Simulation summary

r²SCAN+rVV10 gives CdAu2Se4 (P-4) a magnetic moment per atom of 0.0 μ_B/atom.
r2SCAN predicts that YCoH4 (Cmcm) has a calculated density of 5.12 g cm⁻³, a decomposition energy ΔEd (compound minus competing phases) of -35 meV/atom and a cohesive energy Ec of 3.56 eV per atom.
r²SCAN+U gives Cs3MnCl4 (R-3m) a calculated VBM–CBM gap of 2.1 eV.
PBEsol predicts that ScAgSn (F-43m) has a calculated density of 6.801 g cm⁻³, a mean NN distance of 2.782 Å, a lattice parameter a of 6.425 Å and an average distance from the Ag site to its 8 nearest neighbors of 2.782 Å.
LDA gives tetragonal TlInTe2 a lowest Γ-point phonon frequency excluding acoustic modes (imaginary reported as negative) of 19.38 cm^-1.
PET-OMAD, anharmonic (SCPH), at 300 K (on a structure that the potential relaxed and DFT didn't) gives NaCd4P3 (R-3m) (temperature: 300) a mean atomic volume at room temperature by SCPH with a machine-learned force field (MLFF) of 22.59 Å^3/atom.
PBE gives wurtzite BeO (P6_3mc) (-1.5% (0001) biaxial strain, out-of-plane dimension fixed) a strain-induced change in total energy of 6.155 meV/atom and a ⟨σ∥⟩ (tension positive) of -8.766 GPa.
r²SCAN+rVV10 predicts that BaPd2As2 (C2/m) has a magnetic moment per atom of 0.0 μ_B/atom.
PBE predicts that Na3BiO4 (C2/c) has a calculated direct band gap of 1.01 eV. Experimentally, Na3BiO4 (monoclinic, P2/c) has a band gap of 2.61 eV (powder).
PET-MAD, quasi-harmonic to first order, on a structure that the potential relaxed and DFT didn't gives LiSiBO4 (I-4) a direction-averaged linear CTE at room temperature (MLIP) of 9.7 ppm/°C, a mean linear thermal expansion coefficient from 300 to 1000 K predicted by a machine-learning potential of 12.7 ppm/°C, a Grüneisen parameter γ at room temperature (MLIP) of 1.04, a thermal pressure coefficient at room temperature from a machine-learning potential of 2.62 MPa/K, an axial thermal expansivity along a at room temperature using a machine-learned force field of 15.7 ppm/°C and a MLIP-predicted axial thermal expansion coefficient αb at room temperature of 15.7 ppm/°C.
r2SCAN gives BaNi3P3 (Pm-3n) a calculated density of 5.56 g cm⁻³, a decomposition energy ΔEd (compound minus competing phases) of 76 meV/atom, a cohesive energy Ec of 4.46 eV per atom and a total density of states (TDOS) at EF of 0.68 per eV per atom.
r2SCAN gives the PrNiH3(001) surface (Cmcm) a γ_surf of 0.9 J/m².
r²SCAN, of the electrons alone, at long wavelengths gives KSc(SO4)2 (C2/m) a RI of 1.582 and a n_max − n_min of 0.056. Experiment gives KSc(SO4)2 (phase not stated) a refractive index of 1.528 (single crystal, at 589 nm, in the basal plane, crystals regarded as uniaxial positive).
GLLB-SC gives ZnSiN2 (P3m1) (-1% biaxial strain parallel to (10-10)) a hole eff. mass (directional harmonic avg.) of 0.967 m0.
r2SCAN gives Y2Po3O9 (C2) a high-frequency relative permittivity of 5.29, a frequency of the lowest Γ-point optical mode of -34 cm^-1 and a highest phonon frequency at Γ with the non-analytical term correction of 730 cm^-1.
HSE06 predicts that Be3As2 (P4_2/nmc) has a calculated direct band gap of 1.18 eV.